## copper silver sulfide (AgCuS) (Pnma), (010) slab, outermost layer AgCuS, subsurface AgCuS, from the bulk band edges
r2SCAN meta-GGA results
E_vac − E_CBM: 4.3 eV

## In2BP3O12 (P63/m), (10-12) surface, ending in O (out of InO) over half a plane of O, half a plane of O, half a plane of O, half a plane of O, P, P, In (out of InO) and 2 O, from the bulk band edges
HSE06 hybrid DFT results
E_vac − E_CBM: 4.5 eV

## ordered BaHf0.25Ti0.75O3 (I4mm), (110) slab, outermost layer half a plane of O, subsurface Ba2Ti2O2, from the bulk band edges
r2SCAN meta-GGA results
E_vac − E_CBM: 3.6 eV

## X1-lutetium orthosilicate, (10-1) slab, outermost layer O, subsurface O, O and Lu, from the bulk band edges
r2SCAN meta-GGA results
E_vac − E_CBM: 1.8 eV

## CdBeS2 (Pmc2_1), (110) slab, outermost layer CdBeS, subsurface S, from the bulk band edges
r2SCAN meta-GGA results
E_vac − E_CBM: 3.3 eV

## orthorhombic BaF2 (Pnma), (001) surface, ending in F over Ba, from the bulk band edges
HSE06 hybrid DFT results
E_vac − E_CBM: -1.1 eV

## GaAl2N3 (Cc), (010) slab, 9.4-Å-thick slab
HSE06 hybrid DFT results
E_vac − E_CBM: 2.8 eV

## PtOF2, sheet
r2SCAN+D3(BJ)-ATM results
E_vac − E_CBM: 8.2 eV

## Ag2HgSnS4 (I-42m), (101) slab, outermost layer half a plane of Hg, subsurface S, from the bulk band edges
r2SCAN+rVV10 results
E_vac − E_CBM: 5.3 eV

## Ba2Nb6O15(TeO3)2 (C2/m), (001) surface, ending in half a plane of O over Ba, from the bulk band edges
HSE06 hybrid DFT results
E_vac − E_CBM: 2.9 eV

## LiZn(CO3)(OH) (Pmn2_1), (010) slab, outermost layer O, subsurface Zn, from the bulk band edges
HSE06 hybrid DFT results
E_vac − E_CBM: 2.2 eV

## orthorhombic diruthenium trisilicide, (100) slab, outermost layer half a plane of Si, subsurface Si and Ru, from the bulk band edges
r2SCAN meta-GGA results
E_vac − E_CBM: 4.3 eV

## In3GaPSb3 (Cm), (010) surface, 4.4 Å film
DFT (PBEsol) results
E_vac − E_CBM: 3.7 eV

## ordered CuIn0.5Ga0.5S2 (I-4), (101) slab, outermost layer S, subsurface Ga, from the bulk band edges
HSE06 hybrid DFT results
E_vac − E_CBM: 4.3 eV

## zinc titanium nitride (ZnTiN2) (P3m1), (11-20) slab, outermost layer ZnTiN2, subsurface ZnTiN2, from the bulk band edges
r2SCAN meta-GGA results
E_vac − E_CBM: 3.2 eV

## RbVO2(SeO4)·3H2O (P2_1), (100) slab, outermost layer H, subsurface O and O, from the bulk band edges
HSE06 hybrid DFT results
E_vac − E_CBM: 3.5 eV

## Sr5Bi2Te2S6 (P-3m1), (0001) slab, outermost layer Te, subsurface Bi, from the bulk band edges
r2SCAN+rVV10 results
E_vac − E_CBM: 4.1 eV

## C14H13AgBF4N5 (P-1), (010) slab, outermost layer H (out of HF), subsurface F, F (out of HF) and H, from the bulk band edges
r2SCAN+rVV10 results
E_vac − E_CBM: 3.6 eV

## RbLaNb2O7 (Imma), (010) surface, ending in half a plane of Rb over O, from the bulk band edges
r2SCAN meta-GGA results
E_vac − E_CBM: 2.4 eV

## Ag2TiO3 (C2/c), (110) surface, ending in Ag over O, from the bulk band edges
r2SCAN meta-GGA results
E_vac − E_CBM: 4.4 eV

## cubic rubidium trifluorocadmate (Pm-3m), (100) slab, outermost layer RbF, subsurface CdF2, from the bulk band edges
HSE06 hybrid DFT results
E_vac − E_CBM: 1.8 eV

## Sr2DyRuO6 (P2_1/c), (010) slab, outermost layer O, subsurface O and Sr, from the bulk band edges
r2SCAN meta-GGA results
remark: 4f levels left out
E_vac − E_CBM: 4.5 eV

## PrY3S6 (P2_1/m), (100) slab, outermost layer S, subsurface Y, from the bulk band edges
r2SCAN meta-GGA results
remark: 4f levels left out
E_vac − E_CBM: 4.0 eV

## ordered CuGa0.5Al0.5SeS (C2), (110) slab, outermost layer Se, subsurface Ga, from the bulk band edges
HSE06 hybrid DFT results
E_vac − E_CBM: 3.8 eV

## ordered AgIn0.5Ga0.5Te2 (I-4), (101) slab, outermost layer Te, subsurface In, from the bulk band edges
r2SCAN+rVV10 results
E_vac − E_CBM: 4.5 eV

## AgBSe2 (I-42d), (110) slab, 4.0-Å-thick slab
DFT (PBEsol) results
E_vac − E_CBM: 3.7 eV

## rhombohedral indium(II) selenide, sheet, number of layers: 2
DFT-LDA results
E_vac − E_CBM: 4.9 eV
experiment: InSe (layered, R3m): surface electron affinity 4.45 eV (few layers)

## BeZnGe2As4 (I-4), (001) slab, outermost layer half a plane of As, subsurface BeGe, from the bulk band edges
HSE06 hybrid DFT results
E_vac − E_CBM: 4.2 eV

## ordered InAs0.875P0.125 (F-43m), (110) slab, outermost layer In4As4, subsurface In4As3P, from the bulk band edges
r2SCAN+rVV10 results
E_vac − E_CBM: 4.9 eV

## BaAg2GeSeS3 (P1), (1-11) slab, outermost layer 2 S, subsurface BaAg2Ge, from the bulk band edges
HSE06 hybrid DFT results
E_vac − E_CBM: 3.7 eV

## SrScCuTe3 (P2_1/m), (010) slab, 4.2-Å-thick slab
HSE06 hybrid DFT results
E_vac − E_CBM: 3.0 eV

## Sr3CoNb2O9 (C2/m), (201) surface, ending in Sr3O3 over CoNb2O6, from the bulk band edges
r2SCAN+U results
E_vac − E_CBM: 1.3 eV